r2SCAN meta-GGA run on hexagonal Ga3Pd2Sc3 [#189] finished: volume per atom = 18 A^3/atom
r2SCAN meta-GGA run on monoclinic Co2NiSe4 [#12] finished: principal EFG component V_zz at the Ni site = -2.24 ×10²¹ V/m², η of the EFG at Ni = 0.43, magnitude of C_Q(Ni) = 8.77 MHz, position of the highest-frequency peak in the nickel NQR spectrum = 4.52 MHz, principal EFG component V_zz at the Co site = 1.35 ×10²¹ V/m², η of the EFG at Co = 0.55
rev-vdW-DF2 run on trigonal BrSbSe [#156] finished: volume per atom = 30 A^3/atom
r2SCAN+rVV10 run on amorphous Te-Se-Sb (15 at.% Se and 10 at.% Sb, balance Te) (remark: a learned potential made the glass) finished: harmonic phonon specific heat at 500 K = 0.207 J g⁻¹ K⁻¹, harmonic phonon specific heat at 600 K = 0.207 J g⁻¹ K⁻¹
r2SCAN meta-GGA run on Mg7(HAsO4)4(AsO4)2 [P-1] finished: ratio of bulk to shear moduli (K/G) = 1.86, longitudinal sound velocity = 6.68 km s⁻¹, transverse speed of sound = 3.74 km s⁻¹, mean sound velocity v_m = 4.16 km s⁻¹, Debye temperature θ_D = 554 K, κ_ph,min = 1.6 W m-1 K-1
r2SCAN+rVV10 run on triclinic C20H36N4O4P2S4 [#2] finished: theoretical energy band gap = 2.7 eV
HSE06 with spin–orbit coupling run on orthorhombic GeSe2 [#43], mobile electrons finished: max. power factor/τ (T = 300 K) = 8.5 ×10¹⁰ W/(m K² s), max. power factor/τ (T = 600 K) = 15 ×10¹⁰ W/(m K² s), max. power factor/τ (T = 900 K) = 22 ×10¹⁰ W/(m K² s)
r2SCAN meta-GGA run on Ni3Ir [Cmmm] finished: formation energy from the elements = 0.0 eV atom⁻¹
r2SCAN, against HSE06's band edges run on orthorhombic O5Sc2Ti [#36], Ti-site Cr (Cr(Ti)) finished: donor CTL below the CB minimum = 3.28 eV, acceptor ionisation energy (E_A − E_V) = 2.55 eV, trap depth of the deepest defect level, relative to the nearest band edge = 2.43 eV
HSE06 hybrid DFT run on beta-Ga2O3 [#12], O-site Cl next to Ga-site Ti (Cl(O)–Ti(Ga)) finished: (2+/+) defect level above the top of the valence band = 2.89 eV, (2+/+) defect level below the bottom of the conduction band = 1.29 eV
HSE06 with spin–orbit coupling run on tetragonal B4H20K2MgN4 [#88], p-type carriers (remark: The holes are so heavy that they may hop rather than move in bands, which the calculation assumes) finished: max. power factor/τ (T = 300 K) = 8.8 ×10¹⁰ W/(m K² s), max. power factor/τ (T = 600 K) = 9.5 ×10¹⁰ W/(m K² s), max. power factor/τ (T = 900 K) = 9.7 ×10¹⁰ W/(m K² s)
r2SCAN meta-GGA run on monoclinic La5O12Ta2 [#12] finished: shear modulus G = 56 GPa, Young's modulus E = 148 GPa
r2SCAN meta-GGA run on monoclinic FNZr [#14] finished: centroid of the Zr-projected phonon DOS = 227 1/cm, centroid of the N-projected phonon DOS = 559 1/cm, centroid of the F-projected phonon DOS = 262 1/cm
HSE06 hybrid DFT run on monoclinic ordered In0.6Al0.4P0.8As0.2(100) surface [#5], 4.5 Å thick layer finished: surface ionization potential (IP) = 5.7 eV
r2SCAN meta-GGA run on Y3Ni2 [Cmmm] finished: volume per atom = 23 A^3/atom [measured: Y3Ni2 (P41212): volume 23.09 Å³/atom (diffraction)]
r2SCAN with spin–orbit coupling run on monoclinic GeO5Y2 [#14], p-type carriers finished: thermoelectric power at 300 K and a carrier density of 1e+18 cm⁻³ = 719 uV/K, thermoelectric power at 300 K and a carrier density of 1e+19 cm⁻³ = 520 uV/K, thermoelectric power at 300 K and a carrier density of 1e+20 cm⁻³ = 322 uV/K, thermoelectric power at 300 K and a carrier density of 1e+21 cm⁻³ = 122 uV/K